Calculated properties

With r²SCAN, we obtain for Ag₃IrBr₂F₆ (C2/m) a mean combined spin moment of each Ir atom and the polarization it induces of 1.9 μB.
Calculations on Hf₅Sb₄ (P6₃/mcm) with r²SCAN yield a mass per unit volume of 11.78 g cm⁻³, a ΔE vs. competing phases of 92 meV/atom, a cohesion energy of 5.17 eV atom⁻¹ and a D(EF) of 0.68 per eV per atom.
Calculations on Sn₂As₅ (P1̄) with r²SCAN (remark: without scattering by electrons; metallic, and in good metals electrons carry most of the heat; the lattice part leaves out scattering by electrons, so may be too high) yield a lattice thermal conductivity along the a axis at 300 K from the Boltzmann transport equation with r2SCAN of 1.50 W/(m·K), a lattice contribution to the thermal conductivity along b at 300 K (Boltzmann transport, r2SCAN meta-GGA) of 3.12 W/(m·K), a c-axis lattice thermal conductivity at 300 K from the Boltzmann transport equation with r2SCAN of 3.09 W/(m·K), an average lattice thermal conductivity κL at 300 K without isotope scattering (Boltzmann transport equation, r2SCAN) of 2.67 W/(m·K) and a κL along the highest-κ direction at 300 K (r2SCAN, BTE) of 3.67 W/(m·K).
Calculations on Sr₂NCl (R3̄m) (at a temperature of 300 K) with r²SCAN yield a lattice contribution to the thermal conductivity of 4.2 W/(m·K), an isotopically pure κph of 4.2 W/(m·K), a lattice thermal conductivity at a grain size of 100 nm of 3.4 W/(m·K), a lattice thermal diffusivity (D_lat) of 2.5 mm²/s, a heat capacity at constant volume (Cv) of 1.67 MJ/(m³ K) and an anharmonic phonon line width in % of frequency (heat-capacity-weighted average) of 3.0.
Measurements on Na2ZnSnS4 (tetragonal, I-4) find a band gap of 3.1 eV. With HSE06, we obtain for Na₂ZnSnS₄ (I4̄2m) a calculated smallest direct gap of 2.622 eV and a harmonic mean of the directional hole effective masses of 1.599 m0.
In experiments on NaFeO2 (R-3m), the saturation moment per atom is 1.25 μB (in a saturating field, pulsed-field magnetization to 25 T). With rVV10, we obtain for NaFeO₂ (Pna2₁) (remark: in its own antiferromagnetic order) a net magnetization of 0.00 μ_B/atom.
With r2SCAN+rVV10, we obtain for RbAg2NbCl8 (P-1) a volume of 27.3 Å³ per atom.
Calculations on La₃Cu₄Ga₂ (C2/m) with r²SCAN yield a 400–700 nm absorption cross section per volume of a sphere in water in the small-particle limit of 22 μm²/μm³ and a 700–1350 nm absorption cross section per volume of a sphere in water in the small-particle limit of 4.7 μm²/μm³.
Calculations on the (111) surface of CoNi2B (Pnma) with r²SCAN yield an electron work function of 4.69 eV.
With r2SCAN+U+rVV10, we obtain for NH₄V(NH₃)O(PO₄) (P2₁) a Curie point temperature of 0.86 K, a molecular-field ordering temperature of 2.0 K, a Curie–Weiss temperature of 2.0 K, a magnon bandwidth of 1.6 meV, a spin wave stiffness parameter Dsw of 1.7 meV Å² and an exchange stiffness parameter of 0.00 pJ/m.
With rVV10, we obtain for ScBr₂I (C2/m) (remark: doubtful: it relaxed to a cell whose proportions differ from the given one's by over 8%) a wavenumber of the lowest-lying optical phonon at the Brillouin zone centre (negative if imaginary) of -180.3 cm^-1.
With r2SCAN+rVV10 with dielectric-dependent hybrid r2SCAN band edges, we obtain for CdSiAs₂ (110) grown on InGaP₂ (112) [zincblende (110)], coincidence cell 3 (remark: not checked against measurements) a valence band offset of CdSiAs₂ with respect to InGaP₂ of 0.20 eV and a conduction band offset of CdSiAs₂ with respect to InGaP₂ of -0.16 eV.
Calculations on Sc₃PdZn₈ (R3m) with r²SCAN yield a Pd-site Vzz of 1.36 ×10²¹ V/m², an EFG asymmetry parameter η at the Pd site of 0.00, a magnitude of CQ(Pd) of 21.6 MHz and a position of the highest-frequency peak in the palladium NQR spectrum of 6.49 MHz.
Calculations on electrons in ZrSnF6 (P2/c) with r2SCAN with spin–orbit coupling yield an absolute Seebeck coefficient S(T = 600 K) at doping level N = 1e+18 cm⁻³ of -684 μV K⁻¹, an absolute Seebeck coefficient S(T = 600 K) at doping level N = 1e+19 cm⁻³ of -486 μV K⁻¹, an absolute Seebeck coefficient S(T = 600 K) at doping level N = 1e+20 cm⁻³ of -290 μV K⁻¹ and an absolute Seebeck coefficient S(T = 600 K) at doping level N = 1e+21 cm⁻³ of -110 μV K⁻¹.
Calculations on Sc₃PdAu₂ (P4/mmm) with r²SCAN yield an average Bader volume of Sc of 11.0 Å^3, an average Bader volume of Pd of 25.3 Å^3 and an average Bader volume of Au of 27.5 Å^3.
Calculations on Cc Cu2SnS3(010) on I-42d CuGaS2(110) with r2SCAN+rVV10 yield a work of separation of 1.37 J/m^2, a minimum interfacial distance of 2.25 Å and an interface dipole potential step ΔV of 0.440 eV.
Calculations on interstitial C in Pt2Si (I4/mmm) with r²SCAN yield an interstitial carbon binding energy of -4.09 eV, a volume occupied by a single inserted C atom of 15.2 Å^3 and a change in total cell magnetisation on addition of one carbon atom of 0.00 μB.
With Eliashberg theory (on r2SCAN's linear response, with PBEsol's spin-orbit correction), we obtain for Hf₄NbN₄ (I4/m) a γ (r2SCAN, with SOC correction if any) of 9.93 mJ/(mol K²), an anisotropic Migdal–Eliashberg critical temperature Tc (r²SCAN, SOC-corrected where applicable) of 1.8 K, an electron-phonon interaction constant λ of 0.49, an isotropic Eliashberg Tc of 1.6 K, an intrinsic London penetration depth from r²SCAN, with any correction for spin-orbit coupling of 64 nm and a r2SCAN superconducting coherence length in the clean limit, including any spin-orbit correction of 260 nm.
With r²SCAN, we obtain for CaMgAg (Pnma) a density of states at the Fermi energy of 0.50 per eV per atom.
With r²SCAN, we obtain for the (1 0 1̄) surface of Na₄Nb₂S₁₁ (C2) a surface energy of 0.09 J/m^2.
With HSE06 with spin–orbit coupling, we obtain for holes in Cs₂Al₂Si₃O₁₀ (Fdd2) a (PF/τ)_max (300 K) of 7.1 ×10¹⁰ W/(m K² s), a (PF/τ)_max (600 K) of 7.6 ×10¹⁰ W/(m K² s) and a (PF/τ)_max (900 K) of 7.3 ×10¹⁰ W/(m K² s).
With r²SCAN, we obtain for Sr₂Ru₇B₈ (P4₂/m) a ΔEf of -0.43 eV atom⁻¹.
Calculations on Ti₂ZnAl₃ (Cmmm) with r²SCAN yield a number of electrons in occupied 3d states per Ti atom of 3.1, a Ti 3d-band center vs. EF (occupied states) of -1.60 eV, a number of electrons in occupied 3d states per Zn atom of 9.9, a Zn 3d-band center vs. EF (occupied states) of -7.65 eV, a number of electrons in occupied 3p states per Al atom of 2.5 and an Al 3p-band center vs. EF (occupied states) of -3.44 eV.
With r²SCAN, we obtain for ordered BaZn₀.₅Cd₀.₅ (Fm3̄m) a wavenumber of the lowest-lying optical phonon at the Brillouin zone centre (negative if imaginary) of 53.62 cm^-1.